At the DFT (PBEsol) level, CoFe4Ge (P4/mmm) shows a ΔE_f of -0.03 eV per atom.
At the r²SCAN+rVV10 with HSE06 band edges level, the P213 iron monosilicide (110)/F-43m aluminum phosphide (110) interface shows a VBO (FeSi relative to AlP) of 1.19 eV and a CBO (FeSi relative to AlP) of 0.38 eV.
According to HSE06 hybrid DFT, AlCuS2 (P21) has a magnetic moment of 0.00 μB/atom.
At the r²SCAN with HSE06 band edges level, Cl on O's site in La3GaO6 (Cmc21) (site 4a at 0 0.45 0.7) shows a no-phonon line energy for hole trapping by the defect in charge state -1 of 3.99 eV, a d_FC (hole capture, initial charge state -1) of 1.54 eV, a mean phonon energy ħω for hole capture at q = -1 of 48 meV, a lower bound on the electron–phonon coupling strength (Huang–Rhys S) for hole capture at defect charge -1 of 32.1, a classical barrier height E_b for nonradiative h⁺ capture at q = -1 of 0.98 eV and an emission maximum assuming radiative hole capture by a center of charge -1 of 2.45 eV.
At the BLYP level, CsGdCdSe3 (Cmcm) shows a calculated minimum direct band gap of 1.24 eV. Measurements on CsGdCdSe3 (Cmcm) find a band gap of 2.54 eV (single crystal, (001) face).
At the r2SCAN meta-GGA level, Cu4Rh2La (I4/mmm) shows a lanthanum 5d occupation number per atom of 2.6, an occupied La 5d band centre relative to E_F of -2.95 eV, a lanthanum 4f occupation number per atom of 0.2, an occupied La 4f band centre relative to E_F of -2.47 eV, a rhodium 4d occupation number per atom of 8.4 and an occupied Rh 4d band centre relative to E_F of -2.51 eV.
At the r2SCAN meta-GGA level, W2CuTmO8 (P2/c) shows a shear modulus G of 42.3 GPa, an E-modulus of 113 GPa, a Poisson's ratio ν of 0.34, a calculated density of 8.45 g/cm³, a B of 105 GPa and a universal anisotropic index of 1.6.
According to r²SCAN+rVV10, HgGdRbSe3 (Cmcm) has an energy above the hull (EAH) of 4 meV atom⁻¹, a crystal binding energy relative to isolated atoms of 3.75 eV per atom, a calculated density of 6.37 g/cm³ and a formation energy E_f calculated with spin–orbit coupling (SOC) of -1.427 eV per atom.
At the r2SCAN meta-GGA level, Sn8NiY4 (Pmm2) shows a C44 of 41.7 GPa, a C55 of 38.0 GPa and a C66 of 56.4 GPa.
According to r2SCAN meta-GGA, hole self-trapping in antiperovskite BiCa3N (Pm-3m) (remark: no self-trapped carrier was found) has a trapping energy of 0.00 eV.
At the r²SCAN+rVV10 with HSE06 band edges level, P vacancy in Ba3In2P4 (C2/c) (site 8f at 0.16 0.09 0.57) shows an E(+3/+2) - E_VBM of 0.02 eV, an E_CBM - E(+3/+2) of 1.80 eV, an E(+2/+1) - E_VBM of 0.05 eV, an E_CBM - E(+2/+1) of 1.77 eV, an E(+1/0) - E_VBM of 0.94 eV and an E_CBM - E(+1/0) of 0.88 eV.
At the revPBE level, spinel Cr2ZnO4 shows a highest zone-center phonon frequency with LO-TO splitting of 632 cm⁻¹.
According to HSE06 hybrid DFT, Si on Y's site next to a vacancy of Y in cubic Y2O3 (Ia-3) (remark: the host may rearrange around Si_Y–v_Y(-4); Si_Y–v_Y(-4) may not be converged) has an association energy for (Si_Y–V_Y) (q = -4) from Si_Y (q = -1) + V_Y (q = -3) (positive if bound) of 0.14 eV.
According to r2SCAN meta-GGA, the Ag17Ca2 (01-12) surface (R-3m) has a vacuum work function of 3.75 eV.
At the r²SCAN+rVV10 level, K7O2Cl3 (I4/mmm) shows an electron effective mass m* of 0.51 m_e.
According to HSE06 hybrid DFT, La2MgSiO6 (R-3) has an electron effective mass m* of 0.65 m_e.
According to r²SCAN+rVV10, C9H18S2Te (P21) has a C11 of 18.7 GPa, a C12 of 10.2 GPa, a C13 of 10.4 GPa, a C22 of 13.5 GPa, a C23 of 9.5 GPa and a C33 of 22.5 GPa.
According to r2SCAN meta-GGA, wurtz-stannite CdCu2SiSe4 (remark: signs depend on the cell's orientation) has a second-order non-linear optical coefficient d33 of -31.9 pm/V, a second-order non-linear optical coefficient d32 of 9.77 pm/V and a second-order non-linear optical coefficient d31 of 9.73 pm/V.
At the r²SCAN+rVV10 level, C6H18N4O4 (P21/c) shows a m_e* (DOS) of 2.5 m_e, an effective conduction band density of states (300 K) of 9.7e+19 cm⁻³, a gap to the next-higher conduction band of 0.00 eV, a hole eff. mass of 13 m_e, a m*_DOS,h of 11 m_e and an effective density of states in the valence band at 300 K of 9.2e+20 cm⁻³.
According to r²SCAN with HSE06 band edges, a carbon-for-oxygen substitution (CO) in baddeleyite-type HfO2 (4e site, x = 0.43, y = 0.17, z = 0.66, in the growth limit that most favours the defect) has a defect formation energy at the valence band maximum (q = +4) of -5.82 eV, a defect formation energy at the valence band maximum (q = +3) of -3.64 eV, a defect formation energy at the valence band maximum (q = +1) of 1.83 eV and a defect formation energy at the valence band maximum (q = -1) of 7.75 eV.
According to r2SCAN meta-GGA, CaHfRu6B4 (Pmmm) has a mean Bader atomic volume of calcium of 12.6 Å3, a mean Bader atomic volume of hafnium of 13.3 Å3, a mean Bader atomic volume of ruthenium of 16.1 Å3 and a mean Bader atomic volume of boron of 7.9 Å3.
At the r2SCAN meta-GGA level, NbN2 (C2/m) shows a ΔE_f of -0.82 eV per atom.
At the r²SCAN+rVV10 level, YRh (P63/mmc) shows a ΔE_f of -0.77 eV per atom. Experimentally, YRh (Pm-3m) has a formation enthalpy of -152 kJ/mol.
According to r²SCAN+rVV10, HAsTeO5 (P21/c) has an atomic volume of 12.4 Å³ per atom.
According to DD-RSH-CAM, Pb on Ga's site in ZnInGaO4 (R3m) (remark: further charges may be stable) has an E(+1/0) - E_VBM of 3.69 eV, an E_CBM - E(+1/0) of 0.78 eV, an E(0/−1) - E_VBM of 3.83 eV and an E_CBM - E(0/−1) of 0.64 eV.
At the r2SCAN meta-GGA level, CuPtAsSe2 (Cmc21) shows an atomic volume of 19.5 Å³ per atom.
At the r2SCAN meta-GGA level, the 119Sn nuclear gamma resonance (NGR) spectrum of SnZn4Rh5 (P4/mmm) shows a Sn isomer shift relative to CaSnO3 or SnO2 of 1.16 mm/s, a nuclear quadrupole splitting of Sn of 0.26 mm/s, a tin electric field gradient (V_zz) of -3.11 ×10²¹ V/m² and a η of the EFG at Sn of 0.00.
According to r2SCAN meta-GGA, the Zn2Fr2Te3 (010) surface (C2/m) (11.2 Å thin film) (remark: doubtful: the cell's symmetry or starting geometry may have kept it from a lower structure) has a surface energy σ of 0.15 J/m^2.
According to HSE06+BSE, w-BN (P63mc) (+2.4% strain along the [11-20] axis, no transverse cell relaxation) has a binding energy of the lowest zero-momentum exciton of 0.495 eV and a refractive index at 589 nm including excitonic effects of 2.208. Experiment gives unstrained BN (4-coordinated) a refractive index of 2.117 (at 589 nm). Experiment gives unstrained BN (hexagonal, P63/mmc) an exciton binding energy of 130 meV.
According to r2SCAN meta-GGA, V3C2N (C2/m) has a density of states within about 0.4 eV of the Fermi energy of 0.612 states/eV per atom and a largest normal-mode wavenumber at the simulation cell's Brillouin-zone center of 731.9 cm⁻¹.
At the SCAN level, A15 PbNb3 (Pm-3n) shows an atomic volume of 19.0 Å³ per atom. Measurements on it find a volume of 18.96 Å³/atom (diffraction).
According to HISS, MoCuAl2 (P4/mmm) has a calculated energy band gap of 0.00 eV.